Formula, Symmetry, System, Functional, Remark, Result, measured
RuScLaO₆, No. 149, -, r2SCAN, -, N(EF) 0.42 per eV per atom, -
BiTeO₄, No. 5, free carriers (electrons), HSE06+SOC, -, highest power factor normalised by the relaxation time at 300 K 8.6 ×10¹⁰ W/(m K² s); highest power factor normalised by the relaxation time at 600 K 20 ×10¹⁰ W/(m K² s); highest power factor normalised by the relaxation time at 900 K 27 ×10¹⁰ W/(m K² s), -
Sc₄AuTeSe₂, No. 10, -, r2SCAN, -, real part ε1 of the complex permittivity for 633 nm light -0.55; absorptive part ε2 of the complex permittivity for 633 nm light 11, -
SnCo₄U, No. 216, -, PBEsol, -, mass per unit volume 12.20 g/cm3; average nearest-neighbor distance 2.542 Å; lattice parameter a 6.859 Å; mean bond length between the Co site and its 6 nearest neighbours 2.425 Å, -
PdNa₂O₂, No. 71, C at the O position, r2SCAN with HSE06 band edges, -, "0–0 transition energy for hole capture starting from charge state -1 1.98 eV; structural relaxation energy after a defect of charge -1 captures a hole 0.36 eV; ⟨ħω⟩ (h⁺ capture, initial q = -1) 59 meV; S (Huang–Rhys, lower bound) for h⁺ capture at q = -1 6.2; classical barrier for nonradiative hole capture in charge state -1 1.80 eV; luminescence peak if a centre of charge -1 captures a hole radiatively 1.62 eV", -
non-crystalline (HfO₂)₀.₄₆₉(ZrO₂)₀.₂₉₆(Ta₂O₅)₀.₁₃(Nb₂O₅)₀.₁₀₅, -, -, r2SCAN+rVV10, a learned potential made the glass; this method failed its lab check; its conductivities tend to be low, κAF(300 K) 0.825 W/mK; thermal diffusivity at 300 K 0.339 mm²/s, -
BaFeAs₂O₈, No. 5, -, r2SCAN+U, -, n(As 4p) per atom summed over filled states 1.2; band center ε_4p − E_VBM of occupied As states -4.38 eV; n(O 2p) per atom summed over filled states 5.0; band center ε_2p − E_VBM of occupied O states -2.27 eV, -
rhombohedral Bi₂Te₃, -, -, r2SCAN+rVV10, -, ratio of bulk modulus to shear modulus 1.61; P-wave velocity VP 2.66 km/s; shear sound velocity 1.55 km/s; average speed of sound 1.72 km/s; Debye characteristic temperature 157 K; glass limit of κ_lat 0.30 W/mK, "longitudinal speed of sound 2600 m/s (bulk reference value), transverse speed of sound 1.55 km/s (polycrystal, 300 K, resonant ultrasound), mean speed of sound 1.778 km/s (continuous-wave resonance), Debye temperature 155 K (calorimetric, near 0 K, from T^3 law)"
CaAu2Zn2Ga2, R-3m, -, r2SCAN, -, product of resistivity and electron mean free path along the least favourable axis 20.6 ×10⁻¹⁶ Ω m², -
LaSiBO₅, No. 144, "O vacancy, at (-0.05, 0.95, 0.45), Wyckoff 3a", r2SCAN with HSE06 band edges, further charges may be stable, (0/2+) defect level above the top of the valence band 3.90 eV; (0/2+) defect level below the bottom of the conduction band 3.28 eV, -
zinc-blende MgTe, -, -, HSE06+D3, -, ΔEf -0.97 eV atom⁻¹, "MgTe (wurtzite (B4), P63mc): formation enthalpy -208 kJ/mol (298 K)"
TiZr₂Ba₃O₉, No. 164, -, r2SCAN, -, vibrational free energy at 50 K 54 meV per atom; vibrational free energy at 100 K 52 meV per atom; vibrational free energy at 200 K 40 meV per atom; vibrational free energy at 298 K 19 meV per atom; vibrational free energy at 600 K -82 meV per atom; vibrational free energy at 1000 K -273 meV per atom, -